First-principles data

With r²SCAN+rVV10, we obtain for Ag1 Br6 In1 K1 (space group P312) an energy above the convex hull of 63 meV/atom, a cohesive energy E_c of 2.68 eV/atom, an electronic density of states at the Fermi level N(E_F) of 0.74 per eV per atom, an unrenormalized Sommerfeld coefficient γ_0 of 15.57 mJ/(mol K²) and a calculated density of 4.20 g/cm3.
With DFT (r2SCAN), we obtain for Eu1 Ge3 Pd1 (space group I4mm) an energy above the convex hull of 0.0 meV/atom, a cohesive energy E_c of 4.18 eV/atom, an electronic density of states at the Fermi level N(E_F) of 0.41 per eV per atom, an unrenormalized Sommerfeld coefficient γ_0 of 4.85 mJ/(mol K²) and a calculated density of 7.87 g/cm3.
With DFT (r2SCAN), we obtain for GdCoSi2 (space group Cmcm) an energy above the convex hull of 0.0 meV/atom, a cohesive energy E_c of 5.24 eV/atom, an electronic density of states at the Fermi level N(E_F) of 0.42 per eV per atom, an unrenormalized Sommerfeld coefficient γ_0 of 3.96 mJ/(mol K²) and a calculated density of 6.92 g/cm3.
With DFT (r2SCAN), we obtain for Y3Ni8Rh (space group R-3m) an energy above the convex hull of 5 meV/atom, a cohesive energy E_c of 4.99 eV/atom, an electronic density of states at the Fermi level N(E_F) of 0.72 per eV per atom, an unrenormalized Sommerfeld coefficient γ_0 of 20.4 mJ/(mol K²) and a calculated density of 8.02 g/cm3.
Calculations on N4 Ta1 Zr3 (space group R-3m) with DFT (r2SCAN) yield an energy above the convex hull of 98 meV/atom, a cohesive energy E_c of 7.23 eV/atom, an electronic density of states at the Fermi level N(E_F) of 0.34 per eV per atom, an unrenormalized Sommerfeld coefficient γ_0 of 6.48 mJ/(mol K²), a calculated density of 9.10 g/cm3 and a heat of formation with spin-orbit effects included of -1.703 eV/atom.
With DFT (r2SCAN), we obtain for Al2 Co1 Pt1 (space group P4/mmm) an energy above the convex hull of 36 meV/atom, a cohesive energy E_c of 5.19 eV/atom, an electronic density of states at the Fermi level N(E_F) of 0.27 per eV per atom, an unrenormalized Sommerfeld coefficient γ_0 of 2.52 mJ/(mol K²), a calculated density of 9.88 g/cm3 and a heat of formation with spin-orbit effects included of -0.772 eV/atom.
With DFT (r2SCAN), we obtain for Ca7 Mg1 Zn2 (space group I4/mmm) an energy above the convex hull of 84 meV/atom, a cohesive energy E_c of 1.96 eV/atom, an electronic density of states at the Fermi level N(E_F) of 0.72 per eV per atom, an unrenormalized Sommerfeld coefficient γ_0 of 17.1 mJ/(mol K²) and a calculated density of 2.12 g/cm3.
Calculations on Pt5 V1 (space group Cmmm) with DFT (r2SCAN) yield an energy above the convex hull of 0.0 meV/atom, a cohesive energy E_c of 5.90 eV/atom, an electronic density of states at the Fermi level N(E_F) of 1.08 per eV per atom, an unrenormalized Sommerfeld coefficient γ_0 of 15.24 mJ/(mol K²), a calculated density of 19.02 g/cm3 and a heat of formation with spin-orbit effects included of -0.376 eV/atom.
Calculations on Ru1 V3 (space group Immm) with DFT (r2SCAN) yield an energy above the convex hull of 0.0 meV/atom, a cohesive energy E_c of 5.42 eV/atom, an electronic density of states at the Fermi level N(E_F) of 0.62 per eV per atom, an unrenormalized Sommerfeld coefficient γ_0 of 5.88 mJ/(mol K²) and a calculated density of 8.01 g/cm3.
With DFT (r2SCAN), we obtain for B1 In2 La1 Ru2 (space group P4/mmm) an energy above the convex hull of 37 meV/atom, a cohesive energy E_c of 5.04 eV/atom, an electronic density of states at the Fermi level N(E_F) of 0.31 per eV per atom, an unrenormalized Sommerfeld coefficient γ_0 of 4.44 mJ/(mol K²) and a calculated density of 8.59 g/cm3.
With DFT (r2SCAN), we obtain for Ni2 Pd2 Pt5 (space group C2/m) an energy above the convex hull of 40 meV/atom, a cohesive energy E_c of 5.17 eV/atom, an electronic density of states at the Fermi level N(E_F) of 0.89 per eV per atom, an unrenormalized Sommerfeld coefficient γ_0 of 18.81 mJ/(mol K²), a calculated density of 16.75 g/cm3 and a heat of formation with spin-orbit effects included of -0.061 eV/atom.
Calculations on Cu3 Y5 (space group P-1) with DFT (r2SCAN) yield an energy above the convex hull of 50 meV/atom, a cohesive energy E_c of 4.17 eV/atom, an electronic density of states at the Fermi level N(E_F) of 0.99 per eV per atom, an unrenormalized Sommerfeld coefficient γ_0 of 18.72 mJ/(mol K²) and a calculated density of 5.27 g/cm3.
With DFT (r2SCAN), we obtain for La1 Mg1 Si1 (space group Pnma) an energy above the convex hull of 34 meV/atom, a cohesive energy E_c of 4.01 eV/atom, an electronic density of states at the Fermi level N(E_F) of 0.48 per eV per atom, an unrenormalized Sommerfeld coefficient γ_0 of 3.36 mJ/(mol K²) and a calculated density of 4.33 g/cm3.
With DFT (r2SCAN), we obtain for Pt4 Si12 Sr1 (space group Im-3) an energy above the convex hull of 77 meV/atom, a cohesive energy E_c of 5.12 eV/atom, an electronic density of states at the Fermi level N(E_F) of 0.52 per eV per atom, an unrenormalized Sommerfeld coefficient γ_0 of 21.1 mJ/(mol K²), a calculated density of 6.77 g/cm3 and a heat of formation with spin-orbit effects included of -0.387 eV/atom.
Calculations on Ag1 Au1 Zn1 (space group Cm) with DFT (r2SCAN) yield an energy above the convex hull of 47 meV/atom, a cohesive energy E_c of 2.71 eV/atom, an electronic density of states at the Fermi level N(E_F) of 0.27 per eV per atom, an unrenormalized Sommerfeld coefficient γ_0 of 1.92 mJ/(mol K²), a calculated density of 12.61 g/cm3 and a heat of formation with spin-orbit effects included of -0.126 eV/atom.
Calculations on Au12 In3 Sn1 (space group Pmm2) with DFT (r2SCAN) yield an energy above the convex hull of 17 meV/atom, a cohesive energy E_c of 3.33 eV/atom, an electronic density of states at the Fermi level N(E_F) of 0.29 per eV per atom, an unrenormalized Sommerfeld coefficient γ_0 of 10.9 mJ/(mol K²), a calculated density of 15.81 g/cm3 and a heat of formation with spin-orbit effects included of -0.104 eV/atom.
With DFT (r2SCAN), we obtain for Ag2 In2 Zn1 (space group C2/c) an energy above the convex hull of 75 meV/atom, a cohesive energy E_c of 2.39 eV/atom, an electronic density of states at the Fermi level N(E_F) of 0.30 per eV per atom, an unrenormalized Sommerfeld coefficient γ_0 of 3.55 mJ/(mol K²) and a calculated density of 8.60 g/cm3.
With r²SCAN+rVV10, we obtain for Ba6 Bi2 F1 N1 (space group Fm-3m) an energy above the convex hull of 56 meV/atom, a cohesive energy E_c of 3.84 eV/atom, an electronic density of states at the Fermi level N(E_F) of 0.58 per eV per atom, an unrenormalized Sommerfeld coefficient γ_0 of 13.6 mJ/(mol K²), a calculated density of 6.48 g/cm3 and a heat of formation with spin-orbit effects included of -1.415 eV/atom.
With r²SCAN+rVV10, we obtain for Y3SbSe (space group Pnma) an energy above the convex hull of 44 meV/atom, a cohesive energy E_c of 5.07 eV/atom, an electronic density of states at the Fermi level N(E_F) of 0.51 per eV per atom, an unrenormalized Sommerfeld coefficient γ_0 of 6.00 mJ/(mol K²), a calculated density of 5.83 g/cm3 and a heat of formation with spin-orbit effects included of -1.367 eV/atom.
With DFT (r2SCAN), we obtain for Hf9 In2 Ti1 (space group P4/mmm) an energy above the convex hull of 28 meV/atom, a cohesive energy E_c of 5.66 eV/atom, an electronic density of states at the Fermi level N(E_F) of 0.88 per eV per atom, an unrenormalized Sommerfeld coefficient γ_0 of 24.8 mJ/(mol K²), a calculated density of 12.15 g/cm3 and a heat of formation with spin-orbit effects included of -0.097 eV/atom.
Calculations on Ni1 Pd2 V1 (space group I4/mmm) with DFT (r2SCAN) yield an energy above the convex hull of 54 meV/atom, a cohesive energy E_c of 4.59 eV/atom, an electronic density of states at the Fermi level N(E_F) of 0.80 per eV per atom, an unrenormalized Sommerfeld coefficient γ_0 of 7.60 mJ/(mol K²) and a calculated density of 10.03 g/cm3.
Calculations on Ca1 Ga1 Y1 (space group Cmcm) with DFT (r2SCAN) yield an energy above the convex hull of 56 meV/atom, a cohesive energy E_c of 3.47 eV/atom, an electronic density of states at the Fermi level N(E_F) of 0.64 per eV per atom, an unrenormalized Sommerfeld coefficient γ_0 of 4.56 mJ/(mol K²) and a calculated density of 3.64 g/cm3.
Calculations on IrGa (space group P213) with DFT (r2SCAN) yield an energy above the convex hull of 20 meV/atom, a cohesive energy E_c of 5.40 eV/atom, an electronic density of states at the Fermi level N(E_F) of 0.32 per eV per atom, an unrenormalized Sommerfeld coefficient γ_0 of 1.52 mJ/(mol K²), a calculated density of 15.15 g/cm3 and a heat of formation with spin-orbit effects included of -0.398 eV/atom. Experiment gives IrGa (Pm-3m) a formation enthalpy of -86.6 kJ/mol (by direct synthesis calorimetry).
Calculations on Co1 Pt1 (space group C2/m) with DFT (r2SCAN) yield an energy above the convex hull of 54 meV/atom, a cohesive energy E_c of 5.29 eV/atom, an electronic density of states at the Fermi level N(E_F) of 0.74 per eV per atom, an unrenormalized Sommerfeld coefficient γ_0 of 3.50 mJ/(mol K²), a calculated density of 15.87 g/cm3 and a heat of formation with spin-orbit effects included of -0.074 eV/atom. As measured, Co1 Pt1 (P4/mmm) has a density of 15.5 g/cm³ and a formation enthalpy of -25 kJ/mol (thermochemical compilation).
With r²SCAN+rVV10, we obtain for Y3Bi2As (space group P-3m1) an energy above the convex hull of 28 meV/atom, a cohesive energy E_c of 4.87 eV/atom, an electronic density of states at the Fermi level N(E_F) of 0.13 per eV per atom, an unrenormalized Sommerfeld coefficient γ_0 of 1.92 mJ/(mol K²), a calculated density of 7.32 g/cm3 and a heat of formation with spin-orbit effects included of -1.336 eV/atom.
With DFT (r2SCAN), we obtain for Mg2PdCu (space group P4/mmm) an energy above the convex hull of 37 meV/atom, a cohesive energy E_c of 3.24 eV/atom, an electronic density of states at the Fermi level N(E_F) of 0.33 per eV per atom, an unrenormalized Sommerfeld coefficient γ_0 of 3.16 mJ/(mol K²) and a calculated density of 5.86 g/cm3.
Calculations on Mg1 Pd9 Sc2 (space group P4/mmm) with DFT (r2SCAN) yield an energy above the convex hull of 4 meV/atom, a cohesive energy E_c of 4.62 eV/atom, an electronic density of states at the Fermi level N(E_F) of 0.76 per eV per atom, an unrenormalized Sommerfeld coefficient γ_0 of 21.5 mJ/(mol K²) and a calculated density of 9.55 g/cm3.
Calculations on Y3Au2Si4 (space group C2/m) with DFT (r2SCAN) yield an energy above the convex hull of 0.0 meV/atom, a cohesive energy E_c of 5.09 eV/atom, an electronic density of states at the Fermi level N(E_F) of 0.37 per eV per atom, an unrenormalized Sommerfeld coefficient γ_0 of 7.92 mJ/(mol K²), a calculated density of 7.07 g/cm3 and a heat of formation with spin-orbit effects included of -0.904 eV/atom.
With DFT (r2SCAN), we obtain for Sr3Cu2Ge3 (space group Cmcm) an energy above the convex hull of 38 meV/atom, a cohesive energy E_c of 3.60 eV/atom, an electronic density of states at the Fermi level N(E_F) of 0.55 per eV per atom, an unrenormalized Sommerfeld coefficient γ_0 of 10.32 mJ/(mol K²) and a calculated density of 5.13 g/cm3.
With DFT (r2SCAN), we obtain for Fe1 Ni1 Pt1 (space group Cm) an energy above the convex hull of 65 meV/atom, a cohesive energy E_c of 5.21 eV/atom, an electronic density of states at the Fermi level N(E_F) of 0.70 per eV per atom, an unrenormalized Sommerfeld coefficient γ_0 of 4.92 mJ/(mol K²), a calculated density of 13.35 g/cm3 and a heat of formation with spin-orbit effects included of -0.203 eV/atom.
With r²SCAN+rVV10, we obtain for La6 Ni1 Te2 (space group P-62m) an energy above the convex hull of 16 meV/atom, a cohesive energy E_c of 4.80 eV/atom, an electronic density of states at the Fermi level N(E_F) of 0.97 per eV per atom, an unrenormalized Sommerfeld coefficient γ_0 of 20.52 mJ/(mol K²), a calculated density of 7.00 g/cm3 and a heat of formation with spin-orbit effects included of -0.876 eV/atom.
With DFT (r2SCAN), we obtain for Ru4 Ta1 Y3 (space group P4/mmm) an energy above the convex hull of 18 meV/atom, a cohesive energy E_c of 6.06 eV/atom, an electronic density of states at the Fermi level N(E_F) of 0.35 per eV per atom, an unrenormalized Sommerfeld coefficient γ_0 of 6.64 mJ/(mol K²), a calculated density of 9.59 g/cm3 and a heat of formation with spin-orbit effects included of -0.376 eV/atom.